Calculated properties

Measurements on Ni0.5Pt0.5 (alloy, Fm-3m) find an ordered moment of 0.28 μB (for Ni, magnetic diffuse neutron scattering). r2SCAN meta-GGA gives PtNi (Pmc21, No. 26) a D(E) averaged from about 0.4 eV below to about 0.4 eV above E_F of 1.036 states/eV per atom, a spin polarisation in the vicinity of the Fermi level of -54.65 % and a maximum site-projected spin moment of 1.029 μ_B.
DFT (PBEsol) gives a rhenium dopant on a manganese site in Ag3MnSe4 (I-42m, No. 121) (1/4 substitution) a D(E) averaged from about 0.4 eV below to about 0.4 eV above E_F of 0.425 states/eV per atom, a spin polarisation in the vicinity of the Fermi level of 45.96 %, a net μ_spin per cell of 7.966 μ_B and a maximum site-projected spin moment of 2.956 μ_B.
DFT (PBEsol) gives CuAuBa2As2 (P-6m2, No. 187) a D(E) averaged from about 0.4 eV below to about 0.4 eV above E_F of 0.184 states/eV per atom.
BEEF-vdW predicts that Mo6W5Nb (Immm, No. 71) has a D(E) averaged from about 0.4 eV below to about 0.4 eV above E_F of 0.506 states/eV per atom.
DFT (PBEsol) gives a sodium dopant on a calcium site (12-fold site) in Ca3Pd9B2Sn (P-3m1, No. 164) (1/6 substitution) a D(E) averaged from about 0.4 eV below to about 0.4 eV above E_F of 0.328 states/eV per atom.
r2SCAN meta-GGA gives CuRhTi6 (Cmmm, No. 65) a D(E) averaged from about 0.4 eV below to about 0.4 eV above E_F of 1.052 states/eV per atom and a total-energy difference E − E(ordered I4/mmm) of 8.607 meV atom⁻¹.
DFT (PBEsol) gives CdPbGeO4 (Pmc21) (+0.8% biaxial strain in the (100) plane) a D(E) averaged from about 0.4 eV below to about 0.4 eV above E_F of 0.132 states/eV per atom, a total energy per atom referenced to zero strain of 0.506 meV atom⁻¹ and a direction-averaged in-plane stress σ_ip (positive for tension) of 0.774 GPa.
r²SCAN+SOC predicts that a strontium dopant on a lanthanum site (site 1 of 2) in Pd12TiLa3 (P4/mmm, No. 123) (1/6 substitution) has a D(E) averaged from about 0.4 eV below to about 0.4 eV above E_F of 0.310 states/eV per atom.
AM05 gives Co2PdMoGe2 (P4mm, No. 99) (remark: doubtful: the average over energy may be far from the value at the Fermi level itself, and can even change the other way) a D(E) averaged from about 0.4 eV below to about 0.4 eV above E_F of 1.061 states/eV per atom.
DFT (PBEsol) predicts that FeNi8Ag2 (C2/m) has a D(E) averaged from about 0.4 eV below to about 0.4 eV above E_F of 1.142 states/eV per atom, a spin polarisation in the vicinity of the Fermi level of -53.38 % and a maximum site-projected spin moment of 2.769 μ_B.
OFR2 gives MnPd3Pt2 (C2) (remark: not the ground state) a D(E) averaged from about 0.4 eV below to about 0.4 eV above E_F of 1.065 states/eV per atom, a spin polarisation in the vicinity of the Fermi level of 18.20 % and a maximum site-projected spin moment of 4.028 μ_B.
r²SCAN+D3(BJ) gives SnGaSe (C2/m, No. 12) a D(E) averaged from about 0.4 eV below to about 0.4 eV above E_F of 0.248 states/eV per atom.
rVV10 predicts that Zr3HfSTe7 (P3m1, No. 156) has a D(E) averaged from about 0.4 eV below to about 0.4 eV above E_F of 0.348 states/eV per atom, an arithmetic mean of the Voigt and Reuss shear moduli of 18.38 GPa, an E_Hill of 45.65 GPa, a second-order elastic constant C11 of 73.88 GPa, a second-order elastic constant C12 of 17.09 GPa and a second-order elastic constant C13 of 14.76 GPa.
r²SCAN+SOC gives a neutral missing silver atom (6-fold site) in In6Ag7 (R-3m, No. 166) (26-site supercell) (remark: doubtful) a D(E) averaged from about 0.4 eV below to about 0.4 eV above E_F of 0.357 states/eV per atom.
r2SCAN meta-GGA gives SnAu2U (R-3m, No. 166) (+1.5% strain applied along the [1-100] axis) a D(E) averaged from about 0.4 eV below to about 0.4 eV above E_F of 0.537 states/eV per atom and a maximum site-projected spin moment of 2.405 μ_B.
r2SCAN meta-GGA gives La3MoW2N6 (C2/m) a D(E) averaged from about 0.4 eV below to about 0.4 eV above E_F of 0.321 states/eV per atom, an arithmetic mean of the Voigt and Reuss shear moduli of 121.5 GPa, an E_Hill of 301.6 GPa, an isotropic Poisson ratio (VRH) of 0.241, an isotropic aggregate V_P of 6.207 km s⁻¹ and a v_t (polycrystal) of 3.624 km s⁻¹.
DFT (PBEsol) predicts that ZrSc2O (P63/mmc, No. 194) has a D(E) averaged from about 0.4 eV below to about 0.4 eV above E_F of 0.884 states/eV per atom.
HSE12s gives SnInSr2 (P21/m, No. 11) a D(E) averaged from about 0.4 eV below to about 0.4 eV above E_F of 0.449 states/eV per atom.
r2SCAN meta-GGA predicts that a neutral missing platinum atom (site 2 of 3) in Sn3ZnPt4Ca2 (P-4m2, No. 115) (30-site supercell) has a D(E) averaged from about 0.4 eV below to about 0.4 eV above E_F of 0.444 states/eV per atom.
DFT (PBEsol) gives a zinc dopant on a germanium site (6-fold site) in Ta10Ge7 (P-31m, No. 162) (1/14 substitution) a D(E) averaged from about 0.4 eV below to about 0.4 eV above E_F of 0.464 states/eV per atom.
DFT (PBEsol) predicts that TiPdGe (Pnma) (at 5 GPa) has a D(E) averaged from about 0.4 eV below to about 0.4 eV above E_F of 0.445 states/eV per atom.
DFT-LDA predicts that a sulfur dopant on a carbon site in Ti3C2Si MAX phase (1/16 substitution) has a D(E) averaged from about 0.4 eV below to about 0.4 eV above E_F of 0.343 states/eV per atom.
HSE06 hybrid DFT predicts that a neutral tantalum-on-ruthenium antisite in Fe3RuTa2 (P63/mmc, No. 194) (36-site supercell) has a D(E) averaged from about 0.4 eV below to about 0.4 eV above E_F of 0.533 states/eV per atom, a spin polarisation in the vicinity of the Fermi level of 26.73 % and a maximum site-projected spin moment of 3.131 μ_B.
r²SCAN+SOC gives Ta3Ti3C2N4 (P3m1, No. 156) a D(E) averaged from about 0.4 eV below to about 0.4 eV above E_F of 0.355 states/eV per atom.
DFT (PBEsol) gives Sc4HfZr3Ir4Co4 (P-43m) a D(E) averaged from about 0.4 eV below to about 0.4 eV above E_F of 0.664 states/eV per atom, a spin polarisation in the vicinity of the Fermi level of 1.45 %, a maximum site-projected spin moment of 0.973 μ_B and a mixing enthalpy with respect to F-43m ScHfIrCo and F-43m ScZrIrCo of 1.090 meV atom⁻¹.
HSE06 hybrid DFT predicts that F substituting for O (1-fold site) in SrFeCr2O8 (P-3) (1 in 24) has a D(E) averaged from about 0.4 eV below to about 0.4 eV above E_F of 0.097 states/eV per atom, a spin polarisation in the vicinity of the Fermi level of -100 %, a net μ_spin per cell of 15 μ_B and a maximum site-projected spin moment of 4.079 μ_B.
r²SCAN+D3(BJ)-ATM predicts that IrTaSi (Pnma, No. 62) has a D(E) averaged from about 0.4 eV below to about 0.4 eV above E_F of 0.266 states/eV per atom.
DFT (PBEsol) gives Nb3Ta10 (P-1, No. 2) a D(E) averaged from about 0.4 eV below to about 0.4 eV above E_F of 1.320 states/eV per atom.
DFT (PBEsol) gives Ni3Cr3C2N2 (Cm, No. 8) a D(E) averaged from about 0.4 eV below to about 0.4 eV above E_F of 0.771 states/eV per atom, a spin polarisation in the vicinity of the Fermi level of 0.04 % and a maximum site-projected spin moment of 0.501 μ_B.
r2SCAN meta-GGA gives Sc2AgGa (P4/mmm) a D(E) averaged from about 0.4 eV below to about 0.4 eV above E_F of 0.670 states/eV per atom.
DFT (PBEsol) gives a neutral Ca vacancy (13-fold site) in Ca2LaCu (P4mm) (32-atom cell) a D(E) averaged from about 0.4 eV below to about 0.4 eV above E_F of 1.155 states/eV per atom.
r2SCAN meta-GGA gives LaYSc2Au4In4 (C2/m) a D(E) averaged from about 0.4 eV below to about 0.4 eV above E_F of 0.550 states/eV per atom.